Computed values

Crystal & Space group & System & Theory & Remark & Result & observed \\
\hline
AgCuVO4 & Pnma & - & r2SCAN meta-GGA & - & vibrational entropy (50 K) 18.2 J/(mol K); vibrational entropy (100 K) 53.9 J/(mol K); vibrational entropy (200 K) 118.3 J/(mol K); vibrational entropy (298 K) 168.7 J/(mol K); vibrational entropy (600 K) 274.4 J/(mol K); vibrational entropy (1000 K) 359.1 J/(mol K) & - \\
tetragonal Hf$_8$Ni$_3$Ag & #123 & - & r2SCAN meta-GGA & - & energy above hull 40 meV/atom; cohesive energy 5.88 eV/atom; states at Fermi level 0.66 per eV per atom; unenhanced Sommerfeld coefficient 18.6 mJ/(mol K²); density 12.86 g/cm³; formation energy with spin-orbit coupling -0.243 eV/atom & - \\
LaIrO4 & P21/c & temperature: 300 & PET-OMat, anharmonic (SCPH), at 300 K, on a structure that the potential relaxed and DFT didn't & - & volume at 300 K by SCPH in a learned potential 13.67 Å³ per atom; vibrational entropy at 300 K by SCPH in a learned potential 137.4 J/(mol K) & - \\
monoclinic CuGaO$_2$ & #12 & - & r2SCAN meta-GGA & - & mean linear thermal expansion coefficient at 300 K 6.298 10⁻⁶/K; mean Grüneisen parameter at 300 K 1.083; heat capacity at constant pressure at 300 K 77.16 J/(mol K); entropy at 298.15 K 82.12 J/(mol K) & CuGaO2 (R-3m): standard entropy 83.3 J/(mol K) (298 K) \\
orthorhombic V$_3$W$_2$O$_{12}$ & #60 & - & r2SCAN+U & - & energy above hull 85 meV/atom; states at Fermi level 0.15 per eV per atom; unenhanced Sommerfeld coefficient 5.9 mJ/(mol K²); density 4.36 g/cm³; states at Fermi level with spin-orbit coupling 0.15 per eV per atom & - \\
Ni4SnSb & P4mm & +3% shear strain between [001] and [110] & PBEsol+DMFT & - & electronic heat capacity coefficient γ 12.996 mJ/(mol K²) & - \\
D019 Fe$_3$Ge & #194 & - & r2SCAN meta-GGA & - & isochoric heat capacity (50 K) 20.4 J/(mol K); isochoric heat capacity (100 K) 57.6 J/(mol K); isochoric heat capacity (200 K) 85.6 J/(mol K); isochoric heat capacity (298 K) 92.8 J/(mol K); isochoric heat capacity (600 K) 98.0 J/(mol K); isochoric heat capacity (1000 K) 99.2 J/(mol K) & - \\
A15 Cr$_3$Rh & - & - & PBEsol+DMFT & - & electronic heat capacity coefficient γ 23.504 mJ/(mol K²) & Sommerfeld coefficient 34.6 mJ/(mol K²) (β A15) \\
SrIn2P2 & R-3m & - & PET-OMAD-S (machine-learned potential) & - & entropy at 298.15 K 174.85 J/(mol K) & - \\
C54 TiGe$_2$ & #70 & -1.5% uniaxial strain along [001] & PBEsol+DMFT & - & electronic heat capacity coefficient γ 2.652 mJ/(mol K²) & - \\
NbAs & I41md & - & r2SCAN meta-GGA & - & volume at 300 K 17.71 Å³/atom; density at 300 K 7.87 g/cm³; static bulk modulus 169 GPa; bulk modulus at 0 K 167 GPa; bulk modulus at 300 K 165 GPa; heat capacity at constant pressure at 300 K 46.4 J/(mol K) & volume 17.39 Å³/atom (diffraction), density 7.93 g/cm³ (tetragonal), bulk modulus 179.6 GPa (tetragonal, powder, 300 K, high-pressure XRD), heat capacity 46.08 J/(mol K) (Weyl semimetal phase, single crystal, 300 K, thermal relaxation calorimetry) \\
Pr2AuP2O & C2/m & - & r2SCAN meta-GGA & 4f levels left out & energy above hull 0.0 meV/atom; states at Fermi level 0.07 per eV per atom; unenhanced Sommerfeld coefficient 0.96 mJ/(mol K²); density 7.47 g/cm³; formation energy with spin-orbit coupling -1.839 eV/atom & - \\